Benchmark for CuCr2O4 (I41/amd)

Bulk modulus. Calculations give 187 GPa with r²SCAN+rVV10, 192 GPa with HSE, 189 GPa with r²SCAN+U and 193 GPa with r²SCAN+U+rVV10. In the lab it is 152 GPa (powder, 300 K, diamond-cell X-ray diffraction in helium).

Net moment. Calculations give 0 μB/atom with HSE, 0 μB/atom with r²SCAN+rVV10, 0 μB/atom with HSE06+D3, 0 μB/atom with r²SCAN and 0 μB/atom with r²SCANh. Measurements give 0.104 μB/atom (at 2 K, by SQUID magnetometry, on a powder) and 0.071 μB (saturation moment per atom, tetragonally distorted normal spinel).

Volume. Calculations give 10.04 Å³/atom with r²SCAN, 10.08 Å³/atom with HSE, 10.1 Å³/atom with r²SCAN+U+rVV10, 9.99 Å³/atom with r²SCANh, 10.16 Å³/atom with r²SCAN+U, 9.93 Å³/atom with r²SCAN+rVV10 and 9.84 Å³/atom with HSE06+D3. Experiment gives 10.13 Å³/atom (295 K, diffraction).

Formation energy. Calculations give -1.951 eV/atom with r²SCAN, -1.889 eV/atom with HSE, -2.024 eV/atom with r²SCANh, -1.886 eV/atom with HSE06+D3, -1.996 eV/atom with r²SCAN+rVV10, -1.922 eV/atom with r²SCAN+U and -1.929 eV/atom with r²SCAN+U+rVV10. Experiment gives -1293 kJ/mol, or -1.9151 eV/atom (formation enthalpy, 298 K) and -1293.3 kJ/mol, or -1.9149 eV/atom (formation enthalpy, tetragonal, 298 K).

Density. Calculations give 5.47 g/cm³ with r²SCAN, 5.45 g/cm³ with HSE, 5.4 g/cm³ with r²SCAN+U, 5.44 g/cm³ with r²SCAN+U+rVV10, 5.58 g/cm³ with HSE06+D3, 5.53 g/cm³ with r²SCAN+rVV10 and 5.5 g/cm³ with r²SCANh. Experiment gives 5.4 g/cm³ (tetragonal spinel).

Heat capacity at 300 K. Calculations give 130.9 J/(K mol CuCr2O4) with r²SCAN+U, quasi-harmonic to first order, at constant pressure, with the electrons' part, if any. In the lab it is 148.08 J/(mol K) (heat capacity, 298 K).